Within r2SCAN with independent particles and HSE06's gap, at long wavelengths, schafarzikite-type ZnSb2O4 is found to have a static birefringence Δn (IPA) of 0.046 and a n(0) (IPA) of 2.10.
In the lab, TiTa2O7 (alloy, C2/m) shows a refractive index of 2.29 (at 589 nm, spectroscopic ellipsometry). Within r2SCAN with independent particles and HSE06's gap, at long wavelengths, TiTa2O7 (Cm) is found to have a static birefringence Δn (IPA) of 0.056 and a n(0) (IPA) of 2.10.
In the lab, GeS2 (amorphous) shows a refractive index of 2.2 (at 589 nm). orthorhombic GeS2 (#72) was studied in r2SCAN+rVV10 with independent particles and HSE06's gap, at long wavelengths, where its static birefringence Δn (IPA) equals 0.284 and its n(0) (IPA) equals 2.20.
Mg3SnBr6Cl2 (P-3m1) was studied in r2SCAN+rVV10 with independent particles and G0W0's gap, at long wavelengths, where its static birefringence Δn (IPA) equals 0.053 and its n(0) (IPA) equals 1.88.